{"compound": "Na2HPS4", "space_group": "P1", "method": "r2SCAN meta-GGA", "hole eff. mass (directional harmonic avg.) [mₑ]": 1.530, "modulus of rigidity (Hill average) [GPa]": 6.13, "E_Hill [GPa]": 15.92, "Poisson's ratio from the Hill-averaged bulk and shear moduli": 0.299, "longitudinal wave speed cL in a polycrystal [km/s]": 3.375}
{"compound": "FeSi2", "space_group": "Cmce", "system": "-1% biaxial strain in the (010) plane", "method": "r2SCAN meta-GGA", "hole eff. mass (directional harmonic avg.) [mₑ]": 0.268, "ΔE vs. the undeformed cell [meV per atom]": 3.231, "⟨σ∥⟩ (tension positive) [GPa]": -4.327, "measured": "unstrained FeSi2 (Cmce): hole mass 0.9 m_e (multi-band fit to Udono's measured conductivity)"}